Simulation summary

Calculations on Sr6AsN2I3 (C2/m) with r2SCAN+rVV10 shifted to the HSE06 gap yield a refractive index for 589 nm light polarised parallel to the a-axis of 2.46, a refractive index n_b at 589 nm of 2.46 and an index of refraction at 589 nm for light polarized perpendicular to the ab-plane of 2.47. With r²SCAN, we obtain for Cr6C2N (P-31m) an elastic tensor component C11 of 337 GPa, an elastic tensor component C12 of 73.5 GPa, an elastic tensor component C13 of 83.9 GPa, an elastic tensor component C33 of 314 GPa, an elastic tensor component C44 of 136 GPa and an elastic tensor component C15 of 4.6 GPa. Calculations on Pb2ScPaS6 (R3) with r2SCAN+rVV10 yield a distance to the convex hull of 36 meV atom⁻¹, an atomisation energy per atom of 4.99 eV atom⁻¹, a mass per unit volume of 5.79 g/cc and a DFT+SOC formation energy of -1.367 eV atom⁻¹. With r²SCAN, we obtain for Ni4Al (I4/m) a nearest-neighbour spacing d(Ni–Ni) of 2.45 Å and a minimum nickel–aluminum bond distance d_min of 2.47 Å. Calculations on KLiInAs2 (C2/m) with HSE06 yield a computed minimum vertical gap between the valence and conduction bands of 0.67 eV and a computed band-gap energy (incl. SOC) of 0.59 eV. With r2SCAN+U+rVV10, we obtain for Co2PuBr8 (C2/m) a minimum cobalt–bromine bond distance d_min of 2.31 Å and a minimum plutonium–bromine bond distance d_min of 2.77 Å. With r2SCAN+U, we obtain for CrSnO4 (C2/m) a hole effective mass at 27° from the normal to the ab plane of 0.79 m₀, a hole effective mass along b of 2.1 m₀ and a hole effective mass along a direction 2° from [10−1] of 2.5 m₀. With r2SCAN+rVV10, we obtain for CsLaCdS3 (Cmcm) a computed minimum vertical gap between the valence and conduction bands of 3.07 eV. With r2SCAN + spin-orbit coupling, we obtain for holes in the valence band of Ca4P6N12S (I-43m) a Seebeck coefficient at 900 K and a carrier concentration of 1e+18 cm⁻³ of 830 uV/K, a Seebeck coefficient at 900 K and a carrier concentration of 1e+19 cm⁻³ of 631 uV/K, a Seebeck coefficient at 900 K and a carrier concentration of 1e+20 cm⁻³ of 433 uV/K and a Seebeck coefficient at 900 K and a carrier concentration of 1e+21 cm⁻³ of 235 uV/K. Calculations on FrAm2Cl8 (C2/m) with HSE06 yield a computed band gap in one spin channel of 5.72 eV. Calculations on tetragonal Mo5Si3 (I4/mcm) with r²SCAN yield an unscreened free-carrier plasma energy ħω_p of 3.43 eV, a lowest unscreened intraband plasma energy over electric-field directions of 3.29 eV, a first (lowest) plasmon energy of 22.69 eV, a percentage of solar radiation absorbed by an opaque slab of 38 %, a VLT (10 nm film) of 19 % and a hyperbolic window width of 0.00 eV. Calculations on Zn2BN2Cl (C2/c) with HSE06 yield a computed E_gap of 3.79 eV. With PBEsol, we obtain for Li3Zn (I4/mmm) (in the unit cell of Pd3Zn) a D(E) averaged from about 0.2 eV below to about 0.2 eV above E_F of 0.363 states/eV per atom and an average Fermi velocity of 8.562 10⁵ m/s. Calculations on NpIr2 (Fd-3m) with r²SCAN yield an abs. cross section per particle volume (small sphere in water, 400–700 nm) of 11 μm²/μm³ and an abs. cross section per particle volume (small sphere in water, 700–1350 nm) of 3.3 μm²/μm³. Calculations on BaAl2HfO6 (I-42m) with PBEsol yield a ΔE_f of -3.00 eV atom⁻¹. Calculations on TeS (P1) with r2SCAN and r2SCAN+rVV10 (remark: signs depend on the cell's orientation) yield an electro-optic tensor element r32 of 1.60 pm/V, an electro-optic tensor element r12 of 1.55 pm/V, an electro-optic tensor element r51 of 0.49 pm/V, an electro-optic tensor element r33 of 0.44 pm/V, an electro-optic tensor element r42 of -0.34 pm/V and an electro-optic tensor element r52 of -0.09 pm/V. With rVV10, we obtain for a 2D slab of InSb5Te9 (Cm) (2 monolayers) a computed E_gap of 0.23 eV. With r²SCAN, we obtain for Ni3Zn2Sn2 (R3m) an electronic density of states at the Fermi level N(E_F) of 0.47 per eV per atom. With r2SCAN + spin-orbit coupling, we obtain for Hf3Co7Ni2 (R-3m) a m_L(Ni) with spins along the c direction of 0.014 Bohr magnetons and a nickel orbital moment m_orb for S ∥ a of 0.002 Bohr magnetons. Calculations on a 2D slab of β-InSe (P63/mmc) (2 monolayers) with LDA yield a cleavage energy E_cl of 0.16 J/m2. With r²SCAN, we obtain for the (10-11) facet of Ta3B (R-3c) a surface energy of 2.76 J/m2. Calculations on LaZr2Ir2 (I4/mmm) with MS2 yield a computed E_gap of 0.00 eV. Calculations on KLiTl2O2 (Cm) with PBEsol (remark: without LO-TO splitting) yield a highest Γ-point phonon frequency of 428 cm⁻¹. Calculations on BaSr3S4 (Cmmm) with r2SCAN+rVV10 yield a mass-specific isochoric heat capacity at 298 K of 0.359 kJ/(kg K). With r2SCAN+rVV10, we obtain for Sc2Sn3N4 (P3m1) a mass per unit volume of 5.28 g/cc, an energy above the convex hull of competing phases of 54 meV atom⁻¹, an atomisation energy per atom of 5.18 eV atom⁻¹ and a Fermi-level density of states of 0.17 per eV per atom. Calculations on WCoB (Pnma) with r²SCAN yield an interband ε_2 at 0.5 eV of 56, an interband ε_2 at 0.75 eV of 49, an interband ε_2 at 1 eV of 49, an interband ε_2 at 1.25 eV of 45, an interband ε_2 at 1.5 eV of 44 and an interband ε_2 at 2 eV of 32. Calculations on CaSc2O4 (Pnma) (compare: mixture) with PBEsol yield a V_PBEsol of 11.54 Å^3/atom and an E_f (PBEsol) of -3.487 eV atom⁻¹. In the lab, CaSc2O4 (Pnma) shows a volume of 11.80 Å³/atom (diffraction). With r2SCAN+rVV10 shifted to the HSE06 gap, we obtain for PuO2(NO3) (Imm2) a threshold energy for direct absorption of 1 per micrometer of 3.41 eV, a computed onset energy in excess of the band gap E_g of 0.02 eV, a threshold energy for direct absorption of 10 per micrometer of 3.60 eV, a direct absorption coefficient at 589 nm of 0.00 per μm and a theoretical maximum power conversion efficiency of a 0.5 μm thick solar cell from direct absorption of 1.5 %. With r²SCAN, we obtain for Sc2SiTe (R-3m) an electron–phonon coupling constant λ of 0.11, a proportion of the total e-ph coupling strength λ carried by the three lowest-lying branches of 23 %, a critical temperature for superconductivity of 0.00 K, an anisotropic superconducting transition temperature of 0.00 K, a phonon-enhanced Sommerfeld coefficient of 1.5 mJ/(K² mol of formula units) and a sum of the spin-up and spin-down DOS at the Fermi energy of 0.15 per eV per atom. Calculations on AuAsO2 (C2) with HSE06 yield a computed E_gap of 2.33 eV. Calculations on Ba2Zn2Si3 (Cmcm) with r²SCAN yield a Bader volume averaged over Ba sites of 26.0 Å^3, a Bader volume averaged over Zn sites of 18.2 Å^3 and a Bader volume averaged over Si sites of 25.5 Å^3. With r²SCAN, we obtain for Sr2GaTiO6 (Fm-3m) a plasma frequency ω_p of 2.09 eV, a root-mean-square Fermi velocity of 2.15 ×10⁵ m/s, a figure of merit ρ_0λ of 27.1 ×10⁻¹⁶ Ω m² and a current spin polarization of -99 %.